Computed values

PBE0 gives the Al-Mg pair (Al$_\text{Zr}$–Mg$_\text{Zr}$) in monoclinic O$_2$Zr (remark: the host may rearrange around Al_Zr–Mg_Zr(0); the host may rearrange around Al_Zr–Mg_Zr(-1)) an ε(0/−) − E$_v$ of 1.35 eV.

r2SCAN+U gives Li$_2$NiO$_4$Zr [I$\bar{4}$m2] a V/N of 9.6 Å³ per atom.

r²SCAN predicts that Au3Ag4 [Immm] has a formation energy per atom of -0.08 eV per atom.

r²SCAN gives TiCoNiGe [I-4m2] an imaginary dielectric function ε$_2$ (interband only) at 0.5 eV of 22, an imaginary dielectric function ε$_2$ (interband only) at 0.75 eV of 22, an imaginary dielectric function ε$_2$ (interband only) at 1 eV of 22, an imaginary dielectric function ε$_2$ (interband only) at 1.25 eV of 21, an imaginary dielectric function ε$_2$ (interband only) at 1.5 eV of 23 and an imaginary dielectric function ε$_2$ (interband only) at 2 eV of 23.

r²SCAN gives Ca$_4$HfN$_8$Nb$_3$ [R$\bar{3}$m] a density of states at the Fermi level of 0.30 per eV per atom.

G0W0+BSE gives C$_2$H$_6$Zn [P2$_1$/c] (at 2 GPa) a binding energy E$_{bind}$ of the lowest momentum-direct exciton of 1.074 eV, a lowest bright exciton energy of 5.884 eV and a BSE refractive index at 589 nm of 1.870.

r2SCAN + SOC gives As$_2$Rh [P2$_1$/c] (remark: The undoped crystal's own electrons and holes change the coefficient by 10 μV/K or more up to 10¹⁹ per cm³ at 600 K and up to 10²⁰ at 900 K, and the second set's often at heavier doping and lower temperature too. Those values hang on the gap, and on giving electrons and holes the same relaxation time. r2SCAN usually makes a gap too narrow. HSE06 gives these bands a gap of 0.68 eV) a σ$_3$/τ (undoped, 300 K) of 0.00077 ×10¹⁸ per Ω m s, a σ$_3$/τ (undoped, 600 K) of 0.15 ×10¹⁸ per Ω m s and a σ$_3$/τ (undoped, 900 K) of 1.3 ×10¹⁸ per Ω m s.

r²SCAN predicts that B$_2$Ti$_3$ [P4/mbm] has a shear modulus of 137 GPa, a Young modulus of 327 GPa, a transverse contraction ratio of 0.19, a mass per unit volume of 4.64 g/cm^3, a bulk modulus of elasticity of 177 GPa and a universal anisotropy index (5G_V/G$_R$ + K$_V$/K$_R$ − 6) of 0.10.

r²SCAN predicts that Ba$_6$GaGe$_2$ [Immm] has a density of states at the Fermi level of 0.72 per eV per atom.

PBEsol gives O$_6$Rh$_3$Sr [P2$_1$/m] (remark: the magnetic order is undecided) a net magnetization of 0.04 μ_B/atom.

r²SCAN predicts that FeMoNb$_6$ [I4/mmm] has a net magnetization of 0.00 μ_B/atom.

r²SCAN predicts that InLa$_2$N$_3$ [Pnma] has a mass per unit volume of 7.36 g/cm^3, an E$_{compound}$ − E$_{competing}$ phases of -10 meV/atom and a cohesive energy per atom of 5.17 eV per atom.

r2SCAN+rVV10 gives HgTe$_2$ [P$\bar{4}$2$_1$m] a bulk modulus of 23 GPa.

HSE06 + SOC gives valence-band holes in GeO$_4$Sr$_2$ [P2$_1$/c] (remark: The holes are so heavy that they may hop rather than move in bands, which the calculation assumes) a 300 K Seebeck coefficient when doped to 1e+18 carriers per cubic centimeter of 778 μV/K, a 300 K Seebeck coefficient when doped to 1e+19 carriers per cubic centimeter of 579 μV/K, a 300 K Seebeck coefficient when doped to 1e+20 carriers per cubic centimeter of 380 μV/K and a 300 K Seebeck coefficient when doped to 1e+21 carriers per cubic centimeter of 176 μV/K.

r²SCAN predicts that RbOsTeO6 [P312] has a d$_{NN}$(Te–O) of 1.95 Å, a d$_{NN}$(Os–O) of 1.96 Å and a d$_{NN}$(Rb–O) of 2.89 Å.

r2SCAN+rVV10 gives Lu2CCl2 [R-3m] an occupied Cl 3p band centre relative to the VBM of -4.11 eV.

r²SCAN predicts that Au$_2$S [Pn$\bar{3}$m] has a bulk modulus of 78 GPa. When it is measured, the bulk modulus is 16.4 GPa (cubic cuprite-type, powder, 300 K, diamond-anvil cell synchrotron XRD).

SCAN+rVV10 predicts that AlAs$_2$B [Pmm2] (+3% biaxial strain in the (001) plane, other dimensions held) has an E$_{strained}$ − E$_{unstrained}$ of 21.84 meV/atom and a mean in-plane stress σ$_∥$ (positive = tensile) of 6.203 GPa.

MS-PBEl gives a (110)-oriented CoMn$_2$V surface [Fm$\bar{3}$m] (4.0 Å film) (remark: doubtful: it includes the strain energy of another functional's geometry) a surface energy of 2.26 J m⁻².

r2SCAN+rVV10 gives Mo(110) on Li2SiO3(100) (lithium metasilicate structure) an interfacial separation of 2.40 Å.

r²SCAN predicts that Gd$_2$PtRu [P4/mmm] has a Gd spin moment magnitude (with SOC) of 7.07 μ_B, a Ru spin moment magnitude (with SOC) of 0.53 μ_B and a net spin magnetisation including spin-orbit coupling of 13.97 μB per formula unit.

r²SCAN gives stannite-type Cu$_2$S$_4$SnZn (at 600 K) a median mean free path of heat-carrying phonons of 73 nm, a v$_{median}$ of heat-carrying phonons of 2.5 km s⁻¹ and a median lifetime of heat-carrying phonons of 27 ps.

r²SCAN predicts that Mg$_2$Pd$_2$Zn$_3$ [C2/m] has a mean net atomic charge of Mg from Bader analysis of 1.55 e, a mean net atomic charge of Pd from Bader analysis of -1.44 e and a mean net atomic charge of Zn from Bader analysis of -0.07 e.

r²SCAN predicts that HfSbV [I4/mmm] has an imaginary dielectric function ε$_2$ (interband only) at 3 eV of 11 and an imaginary dielectric function ε$_2$ (interband only) at 5 eV of 11.